Computed values

LiZnGe (P-6m2, hexagonal) | r2SCAN | Zn 3d projected DOS at the Fermi level (states/eV per Zn atom): 0.009 | Ge 4s projected DOS at the Fermi level (states/eV per Ge atom): 0.009 | Ge 4p projected DOS at the Fermi level (states/eV per Ge atom): 0.37
BaFeF4 (Cmc21, orthorhombic) | r2SCANh | spin moment at the Fe site: 3.40 μ_B [measured: ordered moment 4.1 μB (for Fe, 4.2 K)]
RbLaW2O8 (C2/m) | r2SCAN | volume per atom: 14.7 Å^3/atom [measured: volume 14.68 Å³/atom (diffraction)]
MgMn2C (P63/mmc) | r2SCAN | electric field gradient V_zz at Mg: -1.28 ×10²¹ V/m² | (V_xx − V_yy)/V_zz at the Mg site: 0.00 | size of the Mg NMR quadrupolar coupling C_Q: 6.15 MHz | position of the highest-frequency peak in the magnesium NQR spectrum: 1.85 MHz | electric field gradient V_zz at Mn: 0.76 ×10²¹ V/m² | (V_xx − V_yy)/V_zz at the Mn site: 0.00